Computed values

a-Si0.8Mg0.15B0.05OxNy (N/(N+O) = 0.18) was studied in r2SCAN+rVV10 (remark: a learned potential made the glass), where its density equals 2.571 g/cm^3, its Young modulus equals 104.381 GPa, its average cation coordination equals 4.070, its average bond length equals 1.711 Å and its E_form equals -2.545 eV atom⁻¹.

CdPt6Zr (No. 123) was studied in r2SCAN, where its ε″ (interband, 3 eV) equals 17 and its ε″ (interband, 5 eV) equals 8.7.

Br4Li2Mg (No. 65) was studied in r2SCAN, where its E_f equals -1.73 eV atom⁻¹.

Within PBEsol, a (100)-oriented Cu2InSc2 surface (No. 127) (14.3-Å-thick slab) is found to have an average DOS within approximately ±0.2 eV of the Fermi level of 0.878 states/eV per atom.

La5Ir2Cu (I4/mcm) was studied in r2SCAN, where its principal EFG component Vzz at the Cu site equals -1.33 ×10²¹ V/m², its EFG asymmetry parameter η at the Cu site equals 0.00, its magnitude of the Cu quadrupole coupling constant equals 7.07 MHz and its highest pure quadrupole resonance frequency of copper equals 3.54 MHz.

Within DD-RSH-CAM, a fluorine atom occupying an oxygen lattice site (FO) in B-O5Ta2 (at (0.11, 0.45, 0.97), Wyckoff 8f) (remark: further charges may be stable) is found to have a ZPL energy for hole capture by the 0 charge state of 5.00 eV, a dFC (hole capture, initial charge state 0) of 0.82 eV, a ⟨ħω⟩ (h⁺ capture, initial q = 0) of 92 meV, a lower bound on the Huang–Rhys factor S for hole capture in charge state 0 of 9.0, a classical barrier ΔEb for non-radiative hole capture in the 0 charge state of 5.29 eV and a peak photon energy emitted if hole capture by the 0 charge state is radiative of 4.18 eV.

BiCoO5P (No. 14) was studied in r2SCAN+U, where its E_f equals -1.97 eV atom⁻¹.

B6CoY2 (No. 55) was studied in r2SCAN, where its nearest-neighbour B–B distance equals 1.70 Å, its Co–B nearest-neighbor distance equals 2.31 Å and its Y–B nearest-neighbor distance equals 2.57 Å.

Within rVV10, 2H-NbS2 (+6.75% [1-100]/[0001] shear strain) is found to have a lowest zone-center optical phonon frequency (negative if imaginary) of 21.34 cm-1.

FeMnMo (No. 74) was studied in r2SCAN, where its magnetisation μ0M equals 0.34 T and its DOS spin polarization at EF equals -17 %.

CaCu2GeS4 (No. 121) was studied in PET-OMat-S+D3(BJ) (machine-learned potential), where its modulus of rigidity (Hill average) equals 15.08 GPa, its isotropic Young's modulus in the Voigt–Reuss–Hill (VRH) scheme equals 41.73 GPa, its c11 equals 114.3 GPa, its c12 equals 73.53 GPa, its c13 equals 59.56 GPa and its c33 equals 49.85 GPa.

Within PET-OMat-S (machine-learned potential), ordered MgSb1.25As0.75 (No. 1) is found to have an E_f of -0.17 eV atom⁻¹.

Within r2SCAN, a CoAl contact on AlGaAs2 (001) is found to have an interfacial energy per unit area (γ_int) of 1.12 J m-2.

single-layer α-In2Se3 (octahedral In down) contacted by Sc (0001) was studied in r2SCAN+rVV10 (remark: the sheet didn't stay whole), where its work of separation without relaxation equals 7.192 J m-2, its interfacial spacing equals 1.285 Å, its contact work function equals 3.564 eV and its change in E_vac after adding the 2D layer equals 0.620 eV.

Within PBEsol+D3, AgInMgTe3 (No. 8) (remark: doubtful: it includes the strain energy of another functional's geometry) is found to have an E_f of -0.37 eV atom⁻¹.

A bismuth atom occupying a silicon lattice site (BiSi) in Si2TaZr2 (No. 127) (25% Bi substitution) was studied in LDA (remark: doubtful: the average over energy may be far from the value at the Fermi level itself, and can even change the other way), where its average DOS within approximately ±0.4 eV of the Fermi level equals 0.465 states/eV per atom.

Within PBEsol, Ag4In4TiZr3 (No. 215) is found to have an E_f of -0.07 eV atom⁻¹.

BaGa2AlSi (Imm2) was studied in r2SCAN, where its elastic shear modulus equals 40.5 GPa, its Young modulus equals 98.7 GPa, its Poisson coefficient equals 0.22, its density equals 5.01 g/cm^3, its bulk modulus −V(∂P/∂V) equals 58.8 GPa and its universal anisotropy equals 0.61.

Br8Co2KPd (No. 2) was studied in r2SCAN+U+rVV10, where its E_f equals -0.71 eV atom⁻¹.

Ba3SiO5 (112) (I4/mcm) with a Sr2SnS4 (010) (Ama2) overlayer, coincidence cell 2 was studied in r2SCAN+rVV10, where its interfacial work of separation equals 1.21 J m-2, its minimum distance across the interface d_min equals 2.43 Å and its interface dipole potential step ΔV equals 2.04 eV.

Within r2SCAN, CoNa5O2Se (No. 123) is found to have a hull distance of 0.0 meV per atom, an E_coh per atom of 3.31 eV atom⁻¹ and a density of 2.76 g/cm^3.

Cl4GdH2Tm (No. 187) was studied in r2SCAN+rVV10, where its Gd–H nearest-neighbor distance equals 2.14 Å, its Tm–H nearest-neighbor distance equals 2.14 Å, its Tm–Cl nearest-neighbor distance equals 2.74 Å and its Gd–Cl nearest-neighbor distance equals 2.79 Å.

Within r2SCAN+rVV10 with HSE06 band edges, a lanthanum atom occupying a strontium lattice site (LaSr) in AlSr2Te5Y (No. 36) (on the 4a site, fractional coordinates 0, 0.12, 0) (remark: further charges may be stable) is found to have a (+1/0) charge transition level above the VBM of 1.74 eV and a (+1/0) charge transition level below the CBM of 0.03 eV.

Within r2SCAN, MgOY3 (No. 221) is found to have an ε″ (interband, 0.5 eV) of 19, an ε″ (interband, 0.75 eV) of 28, an ε″ (interband, 1 eV) of 26, an ε″ (interband, 1.25 eV) of 17, an ε″ (interband, 1.5 eV) of 15 and an ε″ (interband, 2 eV) of 16.

Within MACE-MPA-0 (machine-learned potential), MgCd4S3Te2 (R3m) (remark: without LO-TO splitting) is found to have a highest-frequency Γ mode without LO–TO splitting of 262 cm-1.

ordered Hg0.5Cd0.5Te (No. 8) was studied in r2SCAN+rVV10, where its conduction-band effective mass along b equals 0.039 m_e, its effective electron mass at 7° to the c direction equals 0.040 m_e and its electron mass in a direction 7° away from the perpendicular to the b–c plane equals 0.040 m_e.

Within r2SCAN, CO3Sr (No. 11) is found to have a principal EFG component Vzz at the Sr site of -3.04 ×10²¹ V/m², an EFG asymmetry parameter η at the Sr site of 0.86, a magnitude of the Sr quadrupole coupling constant of 22.4 MHz, a highest pure quadrupole resonance frequency of strontium of 3.50 MHz, a principal EFG component Vzz at the C site of 3.06 ×10²¹ V/m² and an EFG asymmetry parameter η at the C site of 0.01. Experiment gives CO3Sr (Pnma) a field gradient asymmetry of 0.16 (for Sr, by nuclear magnetic resonance, on a powder) and a quadrupole coupling of 8.4 MHz (for Sr, for ⁸⁷Sr, by nuclear magnetic resonance, on a powder).

GeHfTe3 (No. 62) was studied in r2SCAN+rVV10, where its hull distance equals 40 meV per atom, its E_coh per atom equals 4.23 eV atom⁻¹, its density equals 6.65 g/cm^3 and its formation energy with SOC equals -0.569 eV atom⁻¹.

Within HSE06, F6InSc (No. 148) is found to have a computed direct gap Eg^dir of 8.37 eV and a computed energy gap including spin-orbit interaction of 8.36 eV.

Within PBEsol, AgF5K2Rb2 (No. 12) is found to have a lowest zone-center optical phonon frequency (negative if imaginary) of 45.62 cm-1, a mean high-frequency relative permittivity of 2.350 and a n_avg (long-wavelength limit, mean over directions) of 1.533.

Within r2SCAN + SOC, FePd3Pt12 (P4/mmm) is found to have an anisotropy constant K of -0.76 MJ/m³, a magnetic anisotropy energy (MAE) of -1.1 meV per magnetic atom and a net spin magnetization of 0.37 T.

Al3Cu2Hf3Ni (No. 189) was studied in r2SCAN, where its ε″ (interband, 3 eV) equals 14 and its ε″ (interband, 5 eV) equals 9.5.